Task: estimate the PBEsol result for CaZn3O4 [P-43m].
Answer: V/N 12.9 Å^3/atom

Q: What does PET-OMat-S (machine-learned potential) give for trigonal TaWMo [No. 156]?
A: The V/N is 16.6 Å^3/atom.

Q: What does PBEsol give for 3C-gallium phosphide?
A: The V/N is 20.1 Å^3/atom.
In the lab, it shows a volume of 20.24 Å³/atom (diffraction).

Q: What does LDA give for trigonal IrRhAg₂ [No. 156]?
A: The V/N is 14.8 Å^3/atom.